BeHgSi2As4 (I-4, tetragonal) / DFT-HSE06 / V/N: 21.3 Å3/atom
Ni4GaSi (Pmc21) / DFT-r2SCAN / V/N: 11.0 Å3/atom
Ca3Pd4In4 (Immm, orthorhombic) / DFT-r2SCAN / V/N: 22.4 Å3/atom
Tl2AlCl9 (C222_1, orthorhombic) / DFT-r2SCAN / V/N: 31.6 Å3/atom
Cu2ZnVS4 (I-42m, tetragonal) / PET-OMat-S (machine-learned potential) / V/N: 18.8 Å3/atom
LaOH (R-3m, rhombohedral) / r²SCAN+D3(BJ) / V/N: 15.6 Å3/atom
La2MgO4 (Cmce, orthorhombic) / DFT-r2SCAN / V/N: 13.7 Å3/atom
In3Se4 (P-43m, cubic) / r²SCAN+rVV10 / V/N: 30.4 Å3/atom
NaAg4I5 (I4/mmm, tetragonal) / DFT-r2SCAN / V/N: 29.5 Å3/atom
HfTa2NbC4 (P4/mmm, tetragonal) / DFT-PBEsol / V/N: 11.2 Å3/atom
TiPtSi (P-62m, hexagonal) / LAK / V/N: 15.1 Å3/atom
AgGa5Se8 (P-42m, tetragonal) / r²SCAN+rVV10 / V/N: 24.5 Å3/atom
Co4Ni (C2/m) / DFT-PBEsol / V/N: 10.4 Å3/atom
Cs3Zr7BCl20 (R-3c, rhombohedral) / r²SCAN+rVV10 / V/N: 25.9 Å3/atom [measured: volume 26.29 Å³/atom (diffraction)]
Tl6SI4 (P4/mnc) / r²SCAN-L / V/N: 39.4 Å3/atom [measured: volume 36.69 Å³/atom (293 K, diffraction)]